| formula | space group | system | theory | remark | result | experiment |
|---|---|---|---|---|---|---|
| C | Fd-3m | +2% biaxial strain in the (001) plane | HSE06@PBE | - | calculated minimum direct energy gap 6.375 eV | unstrained C (Fd-3m): smallest direct gap 7.3 eV (ultraviolet reflectance with Kramers-Kronig analysis) |
| MoCo2Al | P4/mmm | - | DFT-LDA | - | E_f -0.3 eV atom⁻¹ | - |
| TaReN | P4/nmm | - | r2SCAN meta-GGA | - | shear elastic modulus 185 GPa; Young's modulus of elasticity 473 GPa | - |
| Na3Al2(PO4)3 | C2/c | - | NEVPT2 | - | E(⁴T_2) of Cr³⁺ 2.00 eV; position of the Cr³⁺ ⁴T_1(⁴F) absorption band 3.01 eV | - |
| crystal of GeO2 with indium doping of 10^15 per cm³, thermally annealed at 750 °C following 1050 °C growth at anion share 1 under hydrogen at 10^0 bar | - | - | HSE (33% exact exchange) with charged-cell correction | hydrogen from H2 or its compound with the anion, whichever gives it the lower chemical potential | acceptor ionization energy 0.609 eV | - |
| aluminum selenide | Imm2, #44 | - | r²SCAN+rVV10 | - | average volume per atom 25 A^3/atom | Al2Se3 (Cc): volume 24.63 Å³/atom (diffraction) |
| Fe2Cr3O8 | P63mc, #186 | - | r²SCAN+U | - | calculated smallest direct band-gap energy Eg,dir 0.11 eV | - |
| ordered Hf0.5Zr0.5NbN2 | Cmmm, #65 | - | r2SCAN meta-GGA | - | mean density of states in a window of roughly ±0.2 eV centred on EF 0.430 states/eV per atom | - |
| Sr2MgMn2P2O2 | I4/mmm | u: 6.5, double counting: following, kelvin: 600 | PBEsol+DMFT at 600 K with U = 6.5 eV, paramagnetic | - | band gap of the paramagnetic state from DMFT 1.0 eV; largest dynamically screened local magnetic moment along a single axis in the paramagnetic phase (DMFT) 4.5 μ_B; maximum instantaneous local moment along a single axis (DMFT) 4.52 μ_B | - |
| MnRh3S6 | P21, #4 | - | r²SCAN+rVV10 | - | E_f -0.7 eV atom⁻¹ | - |
| rubidium tetraperoxotantalate | I-42m, #121 | - | r2SCAN meta-GGA | - | density 4.68 g cm⁻³; decomposition energy ΔEd (compound minus competing phases) 94 meV atom⁻¹; E_coh 4.31 eV atom⁻¹ | - |
| WMoRhAl5 | P4/mmm, #123 | - | DFT (PBE) | - | mean density of states in a window of roughly ±0.2 eV centred on EF 0.738 states/eV per atom | - |